Simulation summary

Ba4SiGeS4Se4 (space group Pm, no. 6) by r²SCAN -> lattice parameter a 6.979 Å, length of lattice vector b 6.880 Å, unit cell dimension c 9.049 Å, mass per unit volume 4.413 g cm⁻³, ⟨dNN⟩ 2.505 Å, lattice parameter β (conventional cell) 108.7 degrees
BaY2ZnO5 (space group Pnma, no. 62) by RPBE -> lattice parameter a 12.524 Å, length of lattice vector b 5.799 Å, unit cell dimension c 7.224 Å [measured: a = 12.324, b = 5.706, c = 7.068 Å (diffraction, on the paper's own axes)]
lead hexaferrite (PbFe12O19) (space group P6_3/mmc, no. 194) by r²SCAN+rVV10 -> lattice parameter a 5.850 Å, unit cell dimension c 22.899 Å [measured: a = 5.88, c = 23.02 Å (β, hexagonal)]
Zr3Se (space group Cmcm), +1.5% uniaxial strain along [010] by r²SCAN -> lattice parameter a 3.686 Å, length of lattice vector b 10.47 Å, unit cell dimension c 8.690 Å, mass per unit volume 6.982 g cm⁻³, ⟨dNN⟩ 2.795 Å, shortest center-to-vertex distance in the Se coordination polyhedron 2.760 Å